Computed values

Within PET-OMAD-S (machine-learned potential), 4H-germanium (Ge) is found to have a wavenumber of the lowest-lying optical phonon at the Brillouin zone centre (negative if imaginary) of 48.00 1/cm, an average linear thermal expansion coefficient at 300 K of 10.04 ppm/°C, a linear thermal expansion coefficient perpendicular to the c axis at 300 K of 8.136 ppm/°C, a CTE ∥ c at 300 K of 13.85 ppm/°C, a mean Gruneisen parameter ⟨γ⟩ (300 K) of 1.115 and a molar heat capacity at constant pressure and 300 K of 23.42 J/(mol K). Experiment gives Ge (Fd-3m) a Grüneisen parameter of 0.72 (298 K) and a heat capacity of 23.2 J/(mol K) (historical 1886 measurement). Experiment gives Ge (diamond cubic, Fd-3m) a linear thermal expansion coefficient of 6 10⁻⁶/K (300 K). Experiment gives Ge (diamond, Fd-3m) a linear thermal expansion coefficient of 5.9 10⁻⁶/K (300 K).
Within PBEsol, L12 Ni3Ge (space group Pm-3m) is found to have a wavenumber of the lowest-lying optical phonon at the Brillouin zone centre (negative if imaginary) of 171.9 1/cm, an average linear thermal expansion coefficient at 300 K of 11.73 ppm/°C, a mean Gruneisen parameter ⟨γ⟩ (300 K) of 2.156, a molar heat capacity at constant pressure and 300 K of 95.76 J/(mol K) and a third-law entropy at 298.15 K of 115.80 J/(mol K).
Within PET-OMat, quasi-harmonic to first order, at constant pressure (on a structure that the potential relaxed and DFT didn't), cubic Ho3MgC (space group Pm-3m, cubic) is found to have a MLIP-predicted specific heat at constant pressure at 300 K of 118.5 J/(mol K).
Within PBEsol, harmonic, tetragonal LiN (space group P4/mbm, tetragonal) is found to have a PBEsol first phonon gap edge ratio (upper/lower, 1 if gapless) of 2.24, a PBEsol zero-point energy of 84.3 meV per atom, a vibrational entropy at 298 K (PBEsol) of 28.8 J/(mol K) and a harmonic lattice specific heat at 298 K computed with the PBEsol functional of 35.2 J/(mol K).
cubic Na4IBr3 (space group Pm-3m, cubic) was studied in PBEsol, where its mean clamped-ion dielectric constant equals 3.066, its average linear thermal expansion coefficient at 300 K equals 43.46 ppm/°C, its mean Gruneisen parameter ⟨γ⟩ (300 K) equals 1.800, its molar heat capacity at constant pressure and 300 K equals 208.64 J/(mol K), its third-law entropy at 298.15 K equals 364.96 J/(mol K) and its n_avg (long-wavelength limit, mean over directions) equals 1.751.
Within PET-OMAD-S (machine-learned potential), chalcopyrite copper gallium sulfide (CuGaS2) is found to have a wavenumber of the lowest-lying optical phonon at the Brillouin zone centre (negative if imaginary) of 78.09 1/cm, an average linear thermal expansion coefficient at 300 K of 7.683 ppm/°C, a mean Gruneisen parameter ⟨γ⟩ (300 K) of 0.939, a molar heat capacity at constant pressure and 300 K of 90.40 J/(mol K) and a third-law entropy at 298.15 K of 119.84 J/(mol K). Experiment gives it a linear thermal expansion coefficient of 8 10⁻⁶/K (chalcopyrite, 295 K, X-ray diffraction) and a heat capacity of 89.2 J/(mol K) (single crystal).
antifluorite lithium selenide (Li2Se) was studied in PET-OMAD-S (machine-learned potential), where its wavenumber of the lowest-lying optical phonon at the Brillouin zone centre (negative if imaginary) equals 280.1 1/cm, its average linear thermal expansion coefficient at 300 K equals 25.56 ppm/°C, its mean Gruneisen parameter ⟨γ⟩ (300 K) equals 1.262, its molar heat capacity at constant pressure and 300 K equals 67.38 J/(mol K) and its third-law entropy at 298.15 K equals 76.95 J/(mol K). In the lab, it shows a heat capacity of 71.47 J/(mol K) (298.15 K) and a standard entropy of 71.2 J/(mol K) (298 K).
Within PBEsol, harmonic, at constant volume, orthorhombic TbZrNiSb4 (space group Pmm2, orthorhombic) (element: Ni) is found to have a harmonic lattice specific heat at 298 K computed with the PBEsol functional of 168.0 J/(mol K).
YLuP2O8 (space group I-4m2) was studied in PET-OMAD-S (machine-learned potential), where its average linear thermal expansion coefficient at 300 K equals 4.391 ppm/°C, its linear thermal expansion coefficient perpendicular to the c axis at 300 K equals 7.151 ppm/°C, its CTE ∥ c at 300 K equals -1.129 ppm/°C, its mean Gruneisen parameter ⟨γ⟩ (300 K) equals 0.725, its molar heat capacity at constant pressure and 300 K equals 205.2 J/(mol K) and its third-law entropy at 298.15 K equals 204.2 J/(mol K).
rhombohedral PbV2O7 (space group R-3, rhombohedral) was studied in r²SCAN+U, harmonic, where its r2SCAN+U top-to-bottom frequency ratio of the first phonon gap (1 if gapless) equals 1.04, its phonon zero-point energy E_ZP from r2SCAN with a Hubbard U correction equals 71.8 meV per atom and its vibrational entropy at 298 K (r2SCAN+U) equals 217 J/(mol K).
Within a learned potential, harmonic, on a structure that the potential relaxed and DFT didn't, chalcopyrite silver gallium sulfide (AgGaS2) (space group I-42d, tetragonal) is found to have an ω_upper/ω_lower of the lowest phonon gap (MLIP, 1 if none) of 1.05, a ZPE (MLIP) of 37.8 meV per atom and a MLIP vibrational entropy S_vib at 298 K of 133.6 J/(mol K). When it is measured, the standard entropy is 145.1 J/(mol K) (298 K, EMF).
hexagonal Ce3TiBi5 (space group P6_3/mcm, hexagonal) was studied in PBEsol, quasi-harmonic to first order, at constant pressure, with the electrons' part, if any, where its constant-pressure heat capacity at 300 K calculated with PBEsol equals 238.5 J/(mol K).
Within PBEsol, orthorhombic barium monosilicide (BaSi) (space group Cmcm, orthorhombic) is found to have a wavenumber of the lowest-lying optical phonon at the Brillouin zone centre (negative if imaginary) of 74.27 1/cm, an average linear thermal expansion coefficient at 300 K of 12.17 ppm/°C, a mean Gruneisen parameter ⟨γ⟩ (300 K) of 1.004, a molar heat capacity at constant pressure and 300 K of 48.28 J/(mol K) and a third-law entropy at 298.15 K of 77.46 J/(mol K).
cubic ThTl3 (space group Pm-3m, cubic) was studied in PBEsol, harmonic, where its PBEsol first phonon gap edge ratio (upper/lower, 1 if gapless) equals 1, its PBEsol zero-point energy equals 13.4 meV per atom, its vibrational entropy at 298 K (PBEsol) equals 211.2 J/(mol K) and its harmonic lattice specific heat at 298 K computed with the PBEsol functional equals 98.8 J/(mol K).
AlB2-type vanadium diboride (VB2) was studied in PBEsol, where its wavenumber of the lowest-lying optical phonon at the Brillouin zone centre (negative if imaginary) equals 486.0 1/cm, its average linear thermal expansion coefficient at 300 K equals 5.377 ppm/°C, its linear thermal expansion coefficient perpendicular to the c axis at 300 K equals 3.418 ppm/°C, its CTE ∥ c at 300 K equals 9.293 ppm/°C, its mean Gruneisen parameter ⟨γ⟩ (300 K) equals 1.463 and its molar heat capacity at constant pressure and 300 K equals 45.57 J/(mol K). As measured, it has a linear thermal expansion coefficient of 7.6 10⁻⁶/K, a linear thermal expansion coefficient of 4.7 10⁻⁶/K (in the basal plane, 300 K, high-temperature X-ray powder diffraction) and a heat capacity of 46.98 J/(mol K) (298 K).
Within PBEsol, alpha-aluminum fluoride (AlF3) (space group R-3c, rhombohedral) is found to have a third-law entropy at 298.15 K of 68.56 J/(mol K). Experimentally, it has a standard entropy of 66.4 J/(mol K) (hexagonal, 298 K).
Within a learned potential, harmonic, at constant volume, on a structure that the potential relaxed and DFT didn't, ZrTi2Mo2 (space group I4/mmm) is found to have a harmonic vibrational heat capacity at T = 298 K using a machine-learning force field (MLFF) of 118.5 J/(mol K).
CdZn3S4 (space group Cm) was studied in PBEsol, where its wavenumber of the lowest-lying optical phonon at the Brillouin zone centre (negative if imaginary) equals 50.00 1/cm, its average linear thermal expansion coefficient at 300 K equals 5.651 ppm/°C, its mean Gruneisen parameter ⟨γ⟩ (300 K) equals 0.670, its molar heat capacity at constant pressure and 300 K equals 182.32 J/(mol K) and its third-law entropy at 298.15 K equals 252.00 J/(mol K).
orthorhombic RuRhSn (space group Pnma, orthorhombic) (element: Sn) was studied in a learned potential, harmonic, on a structure that the potential relaxed and DFT didn't, where its ω_upper/ω_lower of the lowest phonon gap (MLIP, 1 if none) equals 1, its ZPE (MLIP) equals 29.0 meV per atom, its MLIP vibrational entropy S_vib at 298 K equals 103.5 J/(mol K), its average vibrational frequency of Sn from a machine-learning potential equals 159 1/cm and its one-dimensional root-mean-square displacement of tin at 298 K (MLIP) equals 0.069 angstrom.
AlB2-type niobium diboride (NbB2) was studied in PET-OMAD-S (machine-learned potential), where its average linear thermal expansion coefficient at 300 K equals 7.692 ppm/°C, its mean Gruneisen parameter ⟨γ⟩ (300 K) equals 1.906, its molar heat capacity at constant pressure and 300 K equals 50.61 J/(mol K) and its third-law entropy at 298.15 K equals 40.86 J/(mol K). When it is measured, the linear thermal expansion coefficient is 8 10⁻⁶/K, the heat capacity is 48 J/(mol K) (hexagonal) and the standard entropy is 38.1 J/(mol K) (298.15 K, low-temperature heat capacity).
hexagonal Ti3C2O (space group P6_3/mmc, hexagonal) (element: O) was studied in a learned potential, harmonic, at constant volume, on a structure that the potential relaxed and DFT didn't, where its harmonic vibrational heat capacity at T = 298 K using a machine-learning force field (MLFF) equals 106.8 J/(mol K).
orthorhombic LaPdO3 (space group Pnma, orthorhombic) was studied in PBEsol+DMFT at 600 K, where its magnetic-ion contribution to the states at the poorer edge of the DMFT gap (0 if there is no gap or a wide band sets it) equals 0.0 % and its electronic heat capacity coefficient by DMFT equals 6.0 mJ/(mol K²).
cubic Ba2PdZrO6 (space group Fm-3m, cubic) was studied in PBEsol, harmonic, where its PBEsol first phonon gap edge ratio (upper/lower, 1 if gapless) equals 1.36, its PBEsol zero-point energy equals 56.9 meV per atom and its vibrational entropy at 298 K (PBEsol) equals 229 J/(mol K).
CaTaN2 (space group R-3m) was studied in a learned potential, quasi-harmonic to first order, at constant pressure, on a structure that the potential relaxed and DFT didn't, where its MLIP-predicted specific heat at constant pressure at 300 K equals 79.2 J/(mol K).
Within harmonic phonons (r²SCAN+rVV10, with PBEsol's Born charges), rhombohedral gadolinium oxychloride (GdOCl) (space group R-3m, rhombohedral) is found to have a r2SCAN first phonon gap ω_top/ω_bottom (no gap = 1) of 1.19, a r2SCAN ZPE of 45.5 meV per atom, a r2SCAN phonon entropy S_ph(298 K) of 80.7 J/(mol K) and a lattice specific heat at 298 K in the harmonic approximation (r2SCAN) of 65.1 J/(mol K).
Within PBEsol with the coupling to phonons, C15 LuAl2 is found to have an electronic heat capacity coefficient γ_el of 6.11 mJ/(mol K²). As measured, it has a Sommerfeld coefficient of 5.61 mJ/(mol K²).
cubic Ca4Ni7Ge6 (space group Im-3m, cubic) was studied in a learned potential, quasi-harmonic to first order, at constant pressure, on a structure that the potential relaxed and DFT didn't, where its MLIP-predicted specific heat at constant pressure at 300 K equals 408 J/(mol K).
Within PBEsol, tetragonal WMo (space group P4/nmm, tetragonal) is found to have a wavenumber of the lowest-lying optical phonon at the Brillouin zone centre (negative if imaginary) of 137.4 1/cm, an average linear thermal expansion coefficient at 300 K of 4.702 ppm/°C, a linear thermal expansion coefficient perpendicular to the c axis at 300 K of 4.895 ppm/°C, a CTE ∥ c at 300 K of 4.315 ppm/°C, a mean Gruneisen parameter ⟨γ⟩ (300 K) of 1.685 and a molar heat capacity at constant pressure and 300 K of 47.90 J/(mol K).
Within LDA, rock-salt strontium sulfide (SrS) (space group Fm-3m, cubic) is found to have an average linear thermal expansion coefficient at 300 K of 12.21 ppm/°C, a mean Gruneisen parameter ⟨γ⟩ (300 K) of 1.414, a molar heat capacity at constant pressure and 300 K of 47.82 J/(mol K) and a third-law entropy at 298.15 K of 66.20 J/(mol K). Experimentally, it has a linear thermal expansion coefficient of 14 10⁻⁶/K (rock salt, 298 K), a heat capacity of 11.64 cal/(mol K) (293 K) and a standard entropy of 16.3 cal/(mol K) (298.15 K, low-temperature calorimetry).
Within r²SCAN+rVV10, harmonic, at constant volume, orthorhombic YAgSe2 (space group Pnma, orthorhombic) is found to have a lattice specific heat at 298 K in the harmonic approximation (r2SCAN) of 96.4 J/(mol K).
tetragonal ZrCO4 (space group I4_1/amd, tetragonal) was studied in PET-OMAD-S (machine-learned potential), where its third-law entropy at 298.15 K equals 69.96 J/(mol K).
Within PBEsol, zinc-blende gallium phosphide (GaP) (space group F-43m, cubic) is found to have an average linear thermal expansion coefficient at 300 K of 4.907 ppm/°C, a mean Gruneisen parameter ⟨γ⟩ (300 K) of 0.697, a molar heat capacity at constant pressure and 300 K of 43.76 J/(mol K) and a third-law entropy at 298.15 K of 52.40 J/(mol K). When it is measured, the linear thermal expansion coefficient is 5.3 10⁻⁶/K (zincblende, single crystal, 300 K, n-type, 1-8e16 cm-3), the Grüneisen parameter is 0.76 (high-temperature value, thermal expansion), the heat capacity is 44.11 J/(mol K) (298.15 K) and the standard entropy is 12.4 cal/(mol K) (298 K).